## monoclinic K2Br3F6 (C2/c)
r2SCAN meta-GGA results
electronic DOS at the Fermi energy: 0.18 per eV per atom

## monoclinic Cs2IrF7 (cesium iridium fluoride) (C2/c)
r2SCAN meta-GGA results
E_hull: 23 meV atom⁻¹
atomization energy per atom: 3.74 eV atom⁻¹
mass density: 5.36 g/cm^3
heat of formation with spin-orbit effects included: -2.299 eV atom⁻¹

## triclinic Rb2Bi(ClO4)5 (P-1)
r2SCAN shifted to the HSE06 gap results
589 nm refractive index along an indicatrix axis inclined at 29° to b: 1.63
RI at 589 nm (60° from the c axis): 1.65
RI at 589 nm (30° from the c axis): 1.66

## Mg0.125Zn0.875GeP2 (I-42d), random mixed crystal
HSE06 hybrid DFT results
computed band gap E_g: 1.93 eV

## monoclinic AuGeAs (C2), p-type carriers
r2SCAN + SOC results
remark: The undoped crystal's own electrons and holes change the coefficient by 10 μV/K or more up to 10¹⁹ per cm³ at 600 K and up to 10²⁰ at 900 K, and the second set's often at heavier doping and lower temperature too. Those values hang on the gap, and on giving electrons and holes the same relaxation time. r2SCAN usually makes a gap too narrow. HSE06 gives these bands a gap of 0.46 eV
max. power factor/τ (T = 300 K): 16 ×10¹⁰ W/(m K² s)
max. power factor/τ (T = 600 K): 53 ×10¹⁰ W/(m K² s)
max. power factor/τ (T = 900 K): 96 ×10¹⁰ W/(m K² s)

## monoclinic LiPaTa2O8 (lithium protactinium tantalum oxide) (C2/m)
r2SCAN meta-GGA results
principal EFG component V_zz at the Li site: -0.102 ×10²¹ V/m²
Li quadrupolar asymmetry parameter η_Q: 0.32
magnitude of the Li quadrupole coupling constant: 0.098 MHz
highest zero-field quadrupole resonance frequency of the Li nuclei: 0.050 MHz
principal EFG component V_zz at the Pa site: -24.1 ×10²¹ V/m²
Pa quadrupolar asymmetry parameter η_Q: 0.73

## monoclinic Mg8Ir2In intermetallic (C2/m)
r2SCAN meta-GGA results
unscreened plasma frequency: 4.25 eV
v_F,rms: 6.91 ×10⁵ m/s
product of resistivity and mean free path: 19.7 ×10⁻¹⁶ Ω m²
minimum plasma energy ħω_p: 3.67 eV
max. plasma freq.: 4.62 eV
ρ_0λ along the best axis: 17.2 ×10⁻¹⁶ Ω m²

## tetragonal Sc2RuPt intermetallic (P4/mmm), +3% biaxial strain in the (100) plane, other dimensions held
r2SCAN meta-GGA results
frequency of the lowest Γ-point optical mode (negative values denote imaginary frequencies): 111.6 cm-1

## baddeleyite (ZrO2), W interstitial defect (W_i)
HSE06 hybrid DFT results
remark: further charges may be stable
(3+/2+) thermodynamic transition level above the valence band edge: 2.84 eV
(3+/2+) thermodynamic transition level below the conduction band edge: 2.41 eV
(2+/+) thermodynamic transition level above the valence band edge: 3.74 eV
(2+/+) thermodynamic transition level below the conduction band edge: 1.51 eV
(+/0) thermodynamic transition level above the valence band edge: 4.23 eV
(+/0) thermodynamic transition level below the conduction band edge: 1.02 eV

## rhombohedral LiBiO3 (lithium bismuth oxide) (R3c)
DFT-LDA results
electron band mass: 0.49 m_0

## orthorhombic La3Ga8Al3 intermetallic (Immm)
r2SCAN meta-GGA results
number of electrons in occupied 4p states per Ga atom: 2.0
centre of gravity of the occupied Ga 4p states with respect to the Fermi energy: -3.49 eV
number of electrons in occupied 3p states per Al atom: 1.9
centre of gravity of the occupied Al 3p states with respect to the Fermi energy: -3.71 eV

## orthorhombic ordered In0.4Ga0.6As0.2Sb0.8 (Imm2)
DFT (PBEsol) results
frequency of the lowest Γ-point optical mode (negative values denote imaginary frequencies): 35.43 cm-1
direction-averaged lattice contribution to the thermal conductivity at 300 K: 9.547 W/(m K)
average lattice thermal conductivity of the isotopically pure crystal at 300 K: 9.623 W/(m K)

## orthorhombic Ag2PdO2 (silver palladium oxide) (Immm)
r2SCAN + SOC results
remark: The undoped crystal's own electrons and holes change the coefficient by 10 μV/K or more up to 10¹⁸ per cm³ at 300 K, up to 10²⁰ at 600 K and up to 10²⁰ at 900 K, and the second set's often at heavier doping and lower temperature too. Those values, of which some even have their sign reversed, hang on the gap, and on giving electrons and holes the same relaxation time. r2SCAN usually makes a gap too narrow. HSE06 gives these bands a gap of 1.10 eV
intrinsic S at T = 300 K (DOS scattering model): -346 μV K⁻¹
intrinsic S at T = 600 K (DOS scattering model): -202 μV K⁻¹
intrinsic S at T = 900 K (DOS scattering model): -168 μV K⁻¹

## monoclinic CaLaGa3S7 (calcium lanthanum gallium sulfide) (P21), Y replacing Ca (YCa), in the growth that favours it most
r2SCAN with HSE06 band edges results
E_f(q = +1, E_F = E_VBM): -1.59 eV
E_f(q = 0, E_F = E_VBM): 1.46 eV
E_f(q = -1, E_F = E_VBM): 3.85 eV

## tetragonal Fr2NbIBr5 (I4mm)
r2SCAN+rVV10 shifted to the HSE06 gap results
computed energy difference ΔE (absorption onset minus band gap): 0.34 eV
direct optical absorption onset E_onset at 10 μm⁻¹: 1.63 eV
linear absorption coefficient (direct transitions, 589 nm): 0.00 per μm
ideal solar cell efficiency for a 0.5 μm thick absorber with direct absorption only: 11.3 %

## B2 TiRu (Pm-3m)
PET-OMat (a learned potential that was trained on PBE), at its own relaxed structure and not DFT's results
formation enthalpy: -0.74 eV atom⁻¹
experiment: formation enthalpy -154 kJ/mol (by calorimetry)

## tetragonal FePd5S (iron palladium sulfide) (P4/mmm)
r2SCAN meta-GGA results
G-modulus: 52.1 GPa
Young's modulus (Y): 141 GPa
Poisson's ratio (μ): 0.36
mass density: 9.83 g/cm^3
bulk modulus of elasticity: 163 GPa
elastic anisotropy index Aᵁ: 0.41

## monoclinic Zn2As3Br (C2/c)
DFT-LDA results
formation enthalpy: -0.36 eV atom⁻¹

## orthorhombic CuNCO (Cmcm)
r2SCAN+D3(BJ) results
electron band mass: 0.58 m_0

## hexagonal HfS (hafnium sulfide) (P63/mmc), on the lattice of TiS
DFT (PBEsol) results
frequency of the lowest Γ-point optical mode (negative values denote imaginary frequencies): 168.5 cm-1

## tetragonal VCoNi2 intermetallic (I-4m2)
r2SCAN meta-GGA results
number of electrons in occupied 3d states per V atom: 4.0
centre of gravity of the occupied V 3d states with respect to the Fermi energy: -2.49 eV
number of electrons in occupied 3d states per Co atom: 7.8
centre of gravity of the occupied Co 3d states with respect to the Fermi energy: -2.51 eV
number of electrons in occupied 3d states per Ni atom: 8.8
centre of gravity of the occupied Ni 3d states with respect to the Fermi energy: -2.29 eV

## monoclinic WO(P2O7) (C2/m), interstitial O (O_i)
r2SCAN+rVV10 with HSE06 band edges results
(2+/+) thermodynamic transition level below the conduction band edge: 3.17 eV
(+/0) thermodynamic transition level above the valence band edge: 1.24 eV
(+/0) thermodynamic transition level below the conduction band edge: 2.36 eV
(0/2-) thermodynamic transition level above the valence band edge: 2.98 eV
(0/2-) thermodynamic transition level below the conduction band edge: 0.61 eV

## cubic Al4N3P (P-43m), +0.75% biaxial strain in the (001) plane
N12-SX results
computed band gap E_g: 0.52 eV

## orthorhombic ordered Mg0.75Zn0.25O (Pmn21)
the Bethe-Salpeter equation for an X-ray absorption spectrum (on r2SCAN's bands) results
remark: at one of O's 3 sites
BSE absorption cross-section at the first O K-edge peak: 1.82 Mb